With optB88-vdW, we obtain for the Y₂SSeH₂ (112̄0) surface (P3̄m1, no. 164) (5.6 Å film) (remark: doubtful: it includes the strain energy of another functional's geometry) a specific surface energy of 1.36 J m-2.
With PET-OMat-S (machine-learned potential), we obtain for AuCu5P (P4/mmm) an elastic constant C44 of 33.54 GPa, a ν_VRH of 0.383, a longitudinal sound speed in the polycrystalline material of 4.203 km/s, a speed of sound (shear waves, polycrystal) of 1.829 km/s and a Debye temperature from elastic wave velocities of 257.8 K.
With HSE, we obtain for Ba₂SnS₄ (Pnma, no. 62) a calculated minimum direct band gap of 3.17 eV and a calculated electronic band gap Eg with SOC included of 3.17 eV.
Calculations on interstitial F (Fᵢ) diffusion in HfSiO₄ (hafnium silicate) (zircon-type, q = -1) with r²SCAN (remark: this method missed its lab check) yield an E_mig for diffusion along [0 0 1] of 0.07 eV.
With r²SCAN, we obtain for a neutral Cu monovacancy (VCu) in ZrCu₄Al₈ (Immm, no. 71) (26-atom cell) a mean radial displacement of the defect's first coordination shell (positive outward) of -0.038 Å and a largest atomic shift in the host crystal of 0.076 Å.
Calculations on CsB₃O₅ (cesium triborate) (P2₁2₁2₁, no. 19) (at 300 K) with r²SCAN yield a 50% thermal conductivity accumulation frequency of 133 cm^-1 and a 90% thermal conductivity accumulation frequency of 589 cm^-1.
Calculations on cubic CaSiO3 perovskite (Pm-3m) with HISS yield a V/N of 9.0 Å³ per atom. In the lab, CaSiO3 (P-1) shows a volume of 12.56 Å³/atom (diffraction).
Calculations on LaBiCu₂O₂S₂ (P4mm, no. 99) with r²SCAN yield a u_rms,∥c(O, 298 K) of 0.095 Å, a u_rms of O perpendicular to c at 298 K of 0.081 Å, a u_rms,∥c(S, 298 K) of 0.098 Å and a u_rms of S perpendicular to c at 298 K of 0.098 Å.
With r2SCAN+U, we obtain for CaMnTi(PO₄)₃ (Cc, no. 9) a √⟨u²⟩ per Cartesian component for Ca at 298 K of 0.108 Å, a √⟨u²⟩ per Cartesian component for Mn at 298 K of 0.075 Å, a √⟨u²⟩ per Cartesian component for Ti at 298 K of 0.069 Å, a √⟨u²⟩ per Cartesian component for P at 298 K of 0.071 Å and a √⟨u²⟩ per Cartesian component for O at 298 K of 0.113 Å.
Calculations on MnRhCuGa (F4̄3m, no. 216) with r²SCAN yield a shortest Mn–Cu distance of 2.59 Å, a shortest Mn–Rh distance of 2.59 Å and a shortest Rh–Ga distance of 2.59 Å.
With r²SCAN, we obtain for eta-MgZn₂ (P6₃/mmc, no. 194) a pressure derivative of the highest mode frequency of 6.8 cm-1/GPa, a −∂ln ν/∂ln V for the topmost phonon mode of 1.92, a minimum mode Grüneisen parameter for frequencies at or above 50 cm-1 of 1.0 and a volumetric elastic modulus of 75 GPa. Experimentally, it has a bulk modulus of 59.4 GPa (C14).
With r2SCAN with HSE06 band edges, we obtain for a Ge-on-Sb antisite (GeSb) in AgGeSbO₅ (C2/c, no. 15) (in the growth that favours it most) (remark: further charges may be stable) a formation energy (EF = Eg/2) of 1.40 eV.
With r2SCAN+U and HSE06, we obtain for Sr₂Cr₃O₈ (P1̄, no. 2) a highest LO frequency of the IR-active modes of 767 cm^-1.
Calculations on MgPd₈Sb₂ (Immm, no. 71) with r²SCAN yield a crystal density of 10.21 g/cm3, a formation energy with respect to competing phases of 8 meV atom⁻¹, an E_coh per atom of 4.07 eV atom⁻¹ and a total DOS at the Fermi energy of 0.29 per eV per atom.
With WC, we obtain for V₁₀CuAu (C2/m, no. 12) (+1.5% shear strain between [010] and [100]) a density of states within about 0.4 eV of the Fermi energy of 1.095 states/eV per atom.
With r²SCAN, we obtain for CsMoO2(NO3)3 (C2) a highest LO frequency of the IR-active modes of 1644 cm^-1.
With r2SCAN+rVV10 shifted to the HSE06 gap, we obtain for C₂₆H₄₈Cl₂P₂Pd (P1, no. 1) a principal refractive index at 589 nm (46° from b) of 1.68, a refractive index for 589 nm light polarised at an angle of 22° to the a-axis of 1.74 and a n at 589 nm along the indicatrix axis 30° from the crystallographic c axis of 1.77.
With GGA-PBEsol, we obtain for Fe5Co2Pt2Ni (P4mm) (+2.4% biaxial strain in the (100) plane) a calculated electronic band gap of 0.00 eV.
With HSE, we obtain for Ca₂AlVO₆ (C2/m, no. 12) a calculated electronic band gap of 2.80 eV.
With HSE06+BSE, we obtain for BaSiP2O8 (C2/m) a lowest direct exciton binding energy of 0.796 eV and a refractive index at λ = 589 nm from the Bethe–Salpeter equation of 1.717.
Calculations on BSiPN₄ (R3, no. 146) (+4.5% biaxial strain in the (10-10) plane, other dimensions held) with GGA-PBEsol yield a softest optical mode frequency at q = 0 (negative if unstable) of 252.3 cm^-1, an average ε∞ of 3.933 and a direction-averaged n(0) of 1.983.
With revTPSS, we obtain for Ra₃AlN₃ (P2₁/c, no. 14) a crystal density of 8.35 g/cm3.
With HISS, we obtain for Ti₂Bi (I4/mmm, no. 139) (+2% biaxial strain in the (100) plane) a calculated electronic band gap of 0.00 eV.
With r2SCAN+U, we obtain for Ca₂FeAsO₆ (P4mm, no. 99) an iron 3d occupation number per atom of 5.7, a centroid of the occupied Fe 3d PDOS (E_VBM = 0) of -5.46 eV, an arsenic 4s occupation number per atom of 0.6, a centroid of the occupied As 4s PDOS (E_VBM = 0) of -9.69 eV, an arsenic 4p occupation number per atom of 1.1 and a centroid of the occupied As 4p PDOS (E_VBM = 0) of -5.87 eV.